Computed values

Ge1−xSnx (x = 0.367) [Fd-3m, #227], random solid solution by r2SCAN -> mean separation between nearest-neighbor germanium atoms 2.50 Å, average nearest-neighbor distance d(Ge–Sn) 2.65 Å, mean separation between nearest-neighbor tin atoms 2.78 Å
Sr6CaSn(BO3)6 [R-3, #148], (11-20) face, O-terminated, with half a plane of Sr and Sr beneath, from the bulk band edges by HSE06 -> surface EA -0.65 eV
CaCdAl8O14 [C2, #5], +1.5% strain applied along the [010] axis by r2SCAN -> a-axis lattice constant 12.67 Å, cell length b 9.004 Å, c 5.405 Å, mass per unit volume 3.317 g cm⁻³, average nearest-neighbor distance 1.797 Å, minimum first-shell coordination distance d_min of O 1.733 Å
SrSn3Se4 [Cmmm, #65] by r2SCAN+rVV10 -> ε2 at 0.5 eV excluding the intraband (Drude) term 4.2, ε2 at 0.75 eV excluding the intraband (Drude) term 5.0, ε2 at 1 eV excluding the intraband (Drude) term 6.6, ε2 at 1.25 eV excluding the intraband (Drude) term 9.2, ε2 at 1.5 eV excluding the intraband (Drude) term 13, ε2 at 2 eV excluding the intraband (Drude) term 16
AuCd-type MoIr by LDA -> calculated band gap Eg 0.00 eV [observed: band gap 0 eV (a metal, no gap)]
Rb3NaW2O8 [P-3m1, #164] by r2SCAN+SOC -> magnitude of the valence-band spin splitting 0.00 meV, spin-splitting coefficient αVB 0.00 eV Å, conduction-band spin splitting 0.00 meV, spin-splitting coefficient α for conduction electrons 0.00 eV Å
berlinite (AlPO4) [P3_121, #152], point defect V(O), 6c site (0.12, 0.71, 0.27), most favorable growth conditions for this defect by r2SCAN with HSE06 band edges (remark: further charges may be stable) -> defect formation energy ΔHD,q (q = +1, EF = EV) -0.15 eV, defect formation energy ΔHD,q (q = 0, EF = EV) 1.54 eV
MgBe2Se3 [Cc] by r2SCAN+D4 -> mean high-frequency relative permittivity 5.153, zero-frequency electronic refractive index (directional average) 2.270
NaScSiS4 [P2_1/m, #11] by r2SCAN shifted to the HSE06 gap -> direct absorption edge (α = 1 μm⁻¹) 3.23 eV, calculated onset energy in excess of the band gap Eg 0.28 eV, direct absorption edge (α = 10 μm⁻¹) 3.94 eV, 589 nm absorption coefficient due to k-conserving transitions 0.00 per μm, limiting efficiency of a 0.5-micrometre-thick solar cell based on the direct absorption spectrum 2.7 %
PdSi2 [Fm-3m, #225] by r2SCAN -> root-mean-square Fermi speed ⟨v_F²⟩^(1/2) 8.95 10⁵ m/s, plasma frequency ωp along a 5.98 eV, b-axis plasma energy ħω_p 5.98 eV, c-axis plasma frequency 5.98 eV
double perovskite MgLa2GeO6, under 10 GPa pressure by PBEsol (remark: without LO-TO splitting) -> maximum zone-center phonon frequency (no LO-TO splitting) 769 1/cm
RbKS [Pnma], electrons by r2SCAN+SOC -> maximum S²σ/τ at 600 K 6.5 ×10¹⁰ W/(m K² s), maximum S²σ/τ at 900 K 12 ×10¹⁰ W/(m K² s)
Rb2NbTe3O12 [R-3m, #166] by r2SCAN -> E_form -1.65 eV/atom
CsCdBi [P4/nmm, #129], +1.8% shear, axes [100] and [001] by LDA -> density of states N(E) averaged over approximately EF ± 0.2 eV 0.119 states/eV per atom, energy difference ΔE with respect to the unstrained lattice 0.167 meV atom⁻¹, τ 0.088 GPa
Ca5Zn2In [I4/mcm] by r2SCAN -> magnetic moment 0.01 μB/atom
Cs2HgSn3Se8 [P212121] by optB88-vdW -> cell volume per atom 33.9 Å³ per atom [observed: volume 33.20 Å³/atom (293 K, diffraction)]
Sb_Si at the NiSi(010)/Si(001) interface, 0.84×10¹⁴/cm² by r2SCAN (remark: an idealized interface; this method failed its lab check) -> electron Schottky barrier height shift, doped minus undoped -0.11 eV
SrEuTe2 [R-3m, #166] by r2SCAN+rVV10 -> cell volume per atom 35.9 Å³ per atom
Al2TiO5 [Cmc2_1, #36] by r2SCAN -> low-frequency dielectric constant 14.5
Na2OsBr6 [P21/c] by r2SCAN+rVV10 -> magnetic moment 0.00 μB/atom
RbAu2Pb2 [C2/m] by r2SCAN -> Rb-site Vzz -5.02 ×10²¹ V/m², electric field gradient asymmetry η at the rubidium nucleus 0.41, Rb NQCC (absolute value) 16.2 MHz, highest zero-field quadrupole resonance frequency of the Rb nuclei 8.33 MHz, Pb-site Vzz 21.4 ×10²¹ V/m², electric field gradient asymmetry η at the lead nucleus 0.83
BiOBr on GeS by HSE06 with r2SCAN's spin-orbit shift -> calculated Eg(GeS) 2.380 eV, calculated Eg(BiOBr) 3.083 eV
MgPtTe2 [C2/m], no spin by r2SCAN -> mass per unit volume 7.68 g cm⁻³, cohesive energy Ec 3.58 eV/atom, electronic DOS g(EF) 0.097 per eV per atom
Mo2AsP [Pmn21] by PBEsol -> cell volume per atom 15.0 Å³ per atom
YZrGa4 [I-4m2, #119] by r2SCAN -> ρ × λ (worst axis) 39.7 ×10⁻¹⁶ Ω m²
TmFe2Si2 [I4/mmm, #139] by r2SCAN -> ρ × λ (worst axis) 24.5 ×10⁻¹⁶ Ω m², spin polarisation of the current 83 %
Cu2InF6 [Pnnm, #58] by r2SCAN -> bulk modulus K 38 GPa
DyCoIn5 [P4/mmm, #123] by r2SCAN -> 11 component of the elastic stiffness tensor in Voigt notation 139 GPa, 12 component of the elastic stiffness tensor in Voigt notation 43.9 GPa, 13 component of the elastic stiffness tensor in Voigt notation 49.3 GPa, 33 component of the elastic stiffness tensor in Voigt notation 138 GPa, 44 component of the elastic stiffness tensor in Voigt notation 36.7 GPa, 66 component of the elastic stiffness tensor in Voigt notation 45.6 GPa
Al4B3P3As4 [R3m, #160] by SCAN -> directionally averaged hole effective mass (harmonic mean) 0.297 m0
La2FeGa2Ge4 [I4/mmm, #139] by r2SCAN -> 11 component of the elastic stiffness tensor in Voigt notation 131 GPa, 12 component of the elastic stiffness tensor in Voigt notation 48.5 GPa, 13 component of the elastic stiffness tensor in Voigt notation 50.0 GPa, 33 component of the elastic stiffness tensor in Voigt notation 130 GPa, 44 component of the elastic stiffness tensor in Voigt notation 36.6 GPa, 66 component of the elastic stiffness tensor in Voigt notation 37.8 GPa
HfPt2Au [P4/mmm, #123] by PBEsol -> E_form -0.70 eV/atom
Cs2TeBr6(100) on a Cu2ZnSnS4(001) substrate by r2SCAN+rVV10 -> minimum distance across the interface d_min 2.90 Å